DFT results

Task: estimate the DFT-r2SCAN result for Ca2Cu4GaGe3 in P-4m2, no. 115.
Answer: volume-normalized absorption cross section of a small nanosphere in water (400–700 nm) 28 μm²/μm³ and volume-normalized absorption cross section of a small nanosphere in water (700–1350 nm) 5.0 μm²/μm³

Task: estimate the DFT-r2SCAN result for Rb3Na4Au4 in Immm, no. 71.
Answer: main component Vzz of the EFG tensor at Na 0.20 ×10²¹ V/m², EFG asymmetry parameter η at the Na site 0.70, Na NQCC (absolute value) 0.497 MHz and highest NQR transition frequency for Na 0.268 MHz

Task: estimate the DFT-r2SCAN result for SbInO3 in Pnma, no. 62.
Answer: electron band mass 0.71 m_e

Q: What does r²SCAN+rVV10 give for SrS (100) with a ZnTe (100) overlayer?
A: The work of separation is 0.692 J/m², the minimum interfacial distance is 2.37 Å and the dipole-induced potential shift at the interface is 1.62 eV.

Q: What does SevenNet-l3i5 (machine-learned potential) give for Gd2ScInO in P4/mmm, no. 123 (remark: not the ground state)?
A: The cell volume per atom is 21.4 Å3/atom.

Q: What does r²SCAN+rVV10 give for V2Au3P3 in C2/m, no. 12?
A: The formation energy is -0.42 eV/atom.

Q: What does r²SCAN+rVV10 give for ReTe2 (rhenium ditelluride) in P-1, no. 2?
A: The electron band mass is 1.10 m_e.

Q: What does r²SCAN+rVV10 give for Li2BaThBr8 in P2/m?
A: The computed electronic band gap is 3.96 eV.

Q: What does DFT-r2SCAN give for Hf3Zr3Pt4Ni2 in Pm, no. 6 ((1,1) superlattice)?
A: The cell volume per atom is 18.1 Å3/atom.

Task: estimate the DFT-r2SCAN result for CaBi2O6 in P42/mnm, no. 136.
Answer: main component Vzz of the EFG tensor at Ca 2.37 ×10²¹ V/m², EFG asymmetry parameter η at the Ca site 0.32, Ca NQCC (absolute value) 2.34 MHz, highest NQR transition frequency for Ca 0.496 MHz, main component Vzz of the EFG tensor at Bi -10.2 ×10²¹ V/m² and EFG asymmetry parameter η at the Bi site 0.70

Q: What does DFT-HSE06 give for Pt5S4 in P21/c, no. 14?
A: The computed Eg (with SOC) is 0.00 eV.

Task: estimate the DFT-HSE06 result for a N dopant on an O site (N_O) in Ca2MgO3 in P-3m1, no. 164 (Wyckoff 2d, x = 1/3, y = 2/3, z = 0.85) (remark: further charges may be stable).
Answer: E_CBM - E(+2/+3) 5.58 eV, E(0/+2) - E_VBM 1.17 eV, E_CBM - E(0/+2) 4.56 eV, E(-1/0) - E_VBM 2.44 eV and E_CBM - E(-1/0) 3.29 eV

Task: estimate the r²SCAN+U result for In3NpBr6 in P21/c, no. 14.
Answer: net magnetization 0.40 μB per atom

Task: estimate the r²SCAN+rVV10 with HSE06 band edges result for Mg2NF (001)/KMnF3 (100).
Answer: VBM of Mg2NF relative to KMnF3 0.291 eV and CBM of Mg2NF relative to KMnF3 -1.11 eV

Task: estimate the r²SCAN + SOC result for holes in Na2H4Te2O7 in P-1, no. 2.
Answer: thermopower at 300 K for a doping level of 1e+18 cm⁻³ 717 μV/K, thermopower at 300 K for a doping level of 1e+19 cm⁻³ 519 μV/K, thermopower at 300 K for a doping level of 1e+20 cm⁻³ 322 μV/K and thermopower at 300 K for a doping level of 1e+21 cm⁻³ 127 μV/K

Q: What does LAK give for ceria (CeO2) in Fm-3m (+0.5% biaxial strain in the (111) plane)?
A: The cell volume per atom is 13.9 Å3/atom.
As measured, unstrained CeO2 (Fm-3m) has a volume of 13.20 Å³/atom (diffraction).

Task: estimate the DFT-r2SCAN result for Mo2Co5Rh in Amm2, no. 38.
Answer: elastic stiffness constant C11 427 GPa, elastic stiffness constant C12 129 GPa, elastic stiffness constant C13 121 GPa, elastic stiffness constant C22 370 GPa, elastic stiffness constant C23 184 GPa and elastic stiffness constant C33 437 GPa

Task: estimate the DFT-r2SCAN result for Ga7PAs6 in I-4m2, no. 119.
Answer: lowest ω_opt(Γ) (< 0 if imaginary) 51.21 1/cm

Q: What does DFT-r2SCAN give for LaNi in Cmcm, no. 63?
A: The Re(ε) at 633 nm is -2.3 and the imaginary part of the dielectric function at 633 nm is 24.

Task: estimate the DFT-r2SCAN result for CuMg(SO4)2 in P21/c.
Answer: hull distance 0.0 meV atom⁻¹, atomisation energy per atom 4.54 eV/atom and mass density 3.36 g cm⁻³

Q: What does r²SCAN+rVV10 give for Ba3As14 (010) with a Na (110) overlayer?
A: The minimum interfacial distance is 2.86 Å and the dipole-induced potential shift at the interface is -1.24 eV.

Task: estimate the r²SCAN + SOC result for holes in BaSi (barium monosilicide) in Cmcm, no. 63 (remark: The undoped crystal's own electrons and holes change the coefficient by 10 μV/K or more up to 10²⁰ per cm³ at 300 K, up to 10²⁰ at 600 K and up to 10²¹ at 900 K, and the second set's often at heavier doping and lower temperature too. Those values, of which some even have their sign reversed, hang on the overlap, and on giving electrons and holes the same relaxation time. r2SCAN can close a real gap. HSE06 gives these bands no gap).
Answer: thermopower at 900 K for a doping level of 1e+18 cm⁻³ -7 μV/K, thermopower at 900 K for a doping level of 1e+19 cm⁻³ -6 μV/K, thermopower at 900 K for a doping level of 1e+20 cm⁻³ -3 μV/K and thermopower at 900 K for a doping level of 1e+21 cm⁻³ 20 μV/K

Q: What does r²SCAN, for the best-conducting or the mean polarisation give for A15 Nb3Si in Pm-3n (remark: above a zero of ε1 at 1.03 eV that is too damped to count)?
A: The lowest plasmon energy ħω_p (highest-conductivity or averaged polarization) is 19.97 eV.

Task: estimate the rVV10 result for ordered GaTe0.125Se0.875 in P3m1, no. 156 (-1.5% uniaxial strain parallel to [11-20]).
Answer: cell volume per atom 26.2 Å3/atom

Task: estimate the r²SCAN+rVV10 result for amorphous Al54Y31Si15 oxide (remark: a learned potential made the glass; this method failed its lab check; its conductivities tend to be low).
Answer: Allen–Feldman (AF) thermal conductivity at T = 300 K 0.984 W/m-K and coefficient of thermal diffusivity at 300 K 0.429 mm²/s

Q: What does DFT-r2SCAN give for Ga3Al4N7 in R3m?
A: The orientationally averaged effective hole mass (harmonic average) is 0.689 m_e.

Task: estimate the DFT-r2SCAN result for KRhU2S4 in Cmcm, no. 63.
Answer: site-resolved magnetic moment (Rh) -0.18 μB and site-resolved magnetic moment (U) 2.15 μB

Q: What does GW (G0W0 from r²SCAN) give for LaTa3O9 in Pnma, no. 62?
A: The computed minimum direct band gap is 4.62 eV, the quasiparticle weight at the valence band maximum is 0.76, the QP weight at the CBM is 0.81, the computed Eg (with SOC) is 4.58 eV and the computed direct gap Eg,dir with spin-orbit coupling included is 4.58 eV.
Experimentally, LaTa3O9 (perovskite) has a band gap of 3.87 eV.

Q: What does DFT-r2SCAN give for MgRhCuAu in Pmmm, no. 47?
A: The volume-normalized absorption cross section of a small nanosphere in water (400–700 nm) is 18 μm²/μm³ and the volume-normalized absorption cross section of a small nanosphere in water (700–1350 nm) is 5.6 μm²/μm³.

Task: estimate the DFT-r2SCAN result for amorphous arsenic-tellurium-selenium (50 at.% As, 13 at.% Te and 37 at.% Se) (remark: a learned potential made the glass).
Answer: static relative permittivity εr 13.930

Q: What does r²SCAN+rVV10 with HSE06 band edges give for 1L-YOI/1L-Bi2Te2S (remark: this method failed a lab check: barrier for holes)?
A: The VBM of Bi2Te2S relative to YOI is 1.23 eV.

Q: What does DFT-r2SCAN give for Cs2Be2Br5Cl in Cm, no. 8?
A: The cell volume per atom is 33.2 Å3/atom.